C₁₀H₁₀Br₆N₂O₂U in P1̄, #2 by r2SCAN shifted to the HSE06 gap with spin–orbit coupling -> threshold energy for direct absorption of 1 per micrometer 3.46 eV, calculated offset of the absorption onset above the band gap 0.05 eV, threshold energy for direct absorption of 10 per micrometer 4.38 eV, α_dir(589 nm) 0.00 per μm, η_max of an ideal 0.5 μm thick solar cell (direct transitions only) 1.4 %
W₃Rh₅ in Amm2, #38, at 1.5 GPa by r²SCAN -> lowest zone-center optical phonon frequency (negative if imaginary) 97.16 cm^-1
SrLaRh5As2 in P4/mmm by r²SCAN -> mean atomic volume 18.5 A^3/atom
Y3CuO6 in P-1 by r²SCAN -> elastic tensor component C11 241 GPa, elastic tensor component C12 101 GPa, elastic tensor component C13 124 GPa, elastic tensor component C22 348 GPa, elastic tensor component C23 78.1 GPa, elastic tensor component C33 202 GPa
SrAlTaO₅ in C2/c, #15 by r²SCAN -> effective mass of holes at 10° to the a-axis 1.8 m0, effective hole mass along a direction tilted 10° from the normal to the a–b plane 2.7 m0, hole effective mass along b 7.6 m0
Ti4Hg2ON in P-3m1 by r²SCAN -> crystal density 9.11 g/cc, formation energy with respect to competing phases 46 meV per atom, cohesive energy per atom 4.67 eV/atom, total DOS at the Fermi energy 0.41 per eV per atom
Mg₂(OH)₃Cl in Pnma, #62 by r2SCAN with spin–orbit coupling -> valence-band spin splitting Δv 0.00 meV, valence-band spin-splitting coefficient α 0.00 eV Å, conduction-band spin splitting Δc 0.00 meV, linear spin-splitting coefficient of the conduction band 0.00 eV Å
RbZnO in Immm, #71 by r2SCAN+rVV10 -> elastic tensor component C11 111 GPa, elastic tensor component C12 15.1 GPa, elastic tensor component C13 7.2 GPa, elastic tensor component C22 41.3 GPa, elastic tensor component C23 26.5 GPa, elastic tensor component C33 44.4 GPa
elpasolite cesium sodium gadolinium chloride by HSE06 -> calculated bandgap 6.32 eV
BaRh₂B₂ (1 0 1) in I4/mmm, #139, a half layer of Ba termination above Rh by r²SCAN -> surface formation energy 1.56 J m-2
Tl₂PdHgCl₆ in C2/m, #12, Pb substituting for Tl, 1 of 6 replaced by PET-OMat-S (machine-learned potential) -> energy of substitution -0.17 eV
Rb2TiI4Cl2 in C2/m by r2SCAN+rVV10 -> Bader partial charge averaged over Rb sites 0.85 e, Bader partial charge averaged over Ti sites 1.88 e, Bader partial charge averaged over I sites -0.57 e, Bader partial charge averaged over Cl sites -0.66 e
pentalithium gallate in P2/m, #10 by PBEsol -> mean atomic volume 8.2 A^3/atom [experimental value: Li5GaO4 (Pbca): volume 9.60 Å³/atom (diffraction)]
La2Pt4InSb3 in P-4m2, 121Sb Mössbauer spectrum by r²SCAN -> average isomer shift relative to InSb 1.79 mm/s
Zr₂Mn₃Ge in P6₃/mmc, #194 by r²SCAN -> 4p orbital population per Ge atom (occupied states) 3.4, occupied Ge 4p band center relative to the Fermi level -3.47 eV
AgInSbS4 in Imma, P substituting for S (next to 1 Ag, 1 In and 2 Sb), 1 in 16 by MS-PBEl -> electronic DOS in a window of about ±0.4 eV centered on the Fermi energy 0.273 states/eV per atom